{"formula": "GaS₀.₁₁₄Te₀.₈₈₆", "sg": "P6₃/mmc", "case": "random mixed crystal", "xc": "r2SCAN+rVV10", "volume per atom [A^3/atom]": 29.5}
{"formula": "Ga₆V₂Hf₃", "sg": "Pmmn", "xc": "r²SCAN", "volume per atom [A^3/atom]": 16.7}
{"formula": "rock-salt scandium monosulfide", "sg": "Fm3̄m", "case": "+1.2% uniaxial strain along [110]", "xc": "PET-OMat-S (machine-learned potential)", "volume per atom [A^3/atom]": 17.8, "experiment": "unstrained ScS (Fm-3m): volume 17.23 Å³/atom (diffraction)"}
{"formula": "GaPd₃Y₄", "sg": "Pmm2", "xc": "r²SCAN", "volume per atom [A^3/atom]": 22.7}
{"formula": "HgZn₂Mg₃Sr₃Ba₃N₃", "sg": "Pmmm", "xc": "BEEF-vdW", "volume per atom [A^3/atom]": 26.9}
{"formula": "ordered Cd₀.₇₅Zn₀.₂₅Se", "sg": "I4̄2m", "xc": "optPBE-vdW", "volume per atom [A^3/atom]": 28.5}
{"formula": "Te₂Se", "sg": "P6₃mc", "case": "+1.5% uniaxial strain along [0001]", "xc": "MACE-MPA-0+D3(BJ) (machine-learned potential)", "remark": "doubtful: it relaxed to a cell whose proportions differ from the given one's by over 8%", "volume per atom [A^3/atom]": 28.8}
{"formula": "TiY₈", "sg": "I4/mmm", "xc": "r²SCAN", "volume per atom [A^3/atom]": 31.6}
{"formula": "InMn₂Ge", "sg": "P4/mmm", "xc": "SCAN+rVV10", "remark": "doubtful: it relaxed to a cell whose proportions differ from the given one's by over 8%", "volume per atom [A^3/atom]": 15.9}
{"formula": "Si₅Ge₆C", "sg": "Pm", "case": "at 6 GPa", "xc": "PET-OMAD-S (machine-learned potential)", "volume per atom [A^3/atom]": 18.3}
{"formula": "Sn₃Au₂", "sg": "P6₃/mmc", "xc": "r²SCAN", "volume per atom [A^3/atom]": 24.3}
{"formula": "BeKN", "sg": "Cmce", "xc": "PET-OMat-S (machine-learned potential)", "remark": "doubtful: it relaxed to a cell whose proportions differ from the given one's by over 8%", "volume per atom [A^3/atom]": 15.3}
{"formula": "NbSc₃Ag₆LaKO₁₂", "sg": "P312", "xc": "r²SCAN", "volume per atom [A^3/atom]": 15.4}
{"formula": "strontium gallate (SrGa₂O₄)", "sg": "P2₁", "xc": "r²SCAN", "volume per atom [A^3/atom]": 14.5, "experiment": "SrGa2O4 (P21/c): volume 14.42 Å³/atom (diffraction)"}
{"formula": "ordered HfPtZn₀.₅Hg₀.₅", "sg": "C2/m", "case": "+0.8% biaxial strain in the (001) plane", "xc": "GGA-PBEsol", "volume per atom [A^3/atom]": 17.7}
{"formula": "Ca5(BO3)3F", "sg": "Cm", "xc": "HSE", "volume per atom [A^3/atom]": 12.7, "experiment": "volume 12.59 Å³/atom (diffraction)"}
{"formula": "ZrGaAl2", "sg": "I4/mmm", "xc": "GGA-PBEsol", "volume per atom [A^3/atom]": 17.2}
{"formula": "Sn₂Mo₃V₃", "sg": "R3̄", "xc": "SevenNet-l3i5 (machine-learned potential)", "volume per atom [A^3/atom]": 16.1}
{"formula": "Pd₅Co", "sg": "P6̄2m", "case": "+0.75% biaxial strain in the (10-10) plane", "xc": "MEAM (force field)", "volume per atom [A^3/atom]": 14.1}
{"formula": "Sn₃CuLa₃", "sg": "C2/m", "xc": "r²SCAN", "volume per atom [A^3/atom]": 28.8}
{"formula": "CdNa₂SiO₄", "sg": "I4̄", "xc": "r²SCAN", "volume per atom [A^3/atom]": 13.7}
{"formula": "L12 Ni₃Mn", "sg": "Pm3̄m", "xc": "GGA-PBEsol", "volume per atom [A^3/atom]": 10.8, "experiment": "volume 11.60 Å³/atom (diffraction)"}
{"formula": "AlNiPtMg", "sg": "F4̄3m", "xc": "GGA-PBEsol", "volume per atom [A^3/atom]": 13.7}
{"formula": "chiolite Al₃Na₅F₁₄", "xc": "r²SCAN", "volume per atom [A^3/atom]": 11.4, "experiment": "volume 11.63 Å³/atom (diffraction)"}
{"formula": "ordered Ba₀.₅Ca₀.₅SeO₃", "sg": "R3̄", "xc": "r2SCAN+D3(BJ)", "volume per atom [A^3/atom]": 16.5}
{"formula": "ScGeO", "sg": "P4/nmm", "xc": "r²SCAN", "volume per atom [A^3/atom]": 15.6}
{"formula": "TaSTe", "sg": "F4̄3m", "xc": "LAK", "volume per atom [A^3/atom]": 26.0}
{"formula": "AuIrBa₂", "sg": "P2₁/m", "xc": "r²SCAN", "volume per atom [A^3/atom]": 32.6}
{"formula": "Ti₃SiO", "sg": "Cmcm", "xc": "r²SCAN", "volume per atom [A^3/atom]": 13.0}
{"formula": "HgNa₂K₂P₂", "sg": "R3̄m", "xc": "r2SCAN+rVV10", "volume per atom [A^3/atom]": 30.5}
{"formula": "MnCoRhSi", "sg": "P4/nmm", "xc": "r²SCAN", "volume per atom [A^3/atom]": 12.1}
{"formula": "In₃BP₄", "sg": "Amm2", "xc": "GGA-PBEsol", "volume per atom [A^3/atom]": 21.5}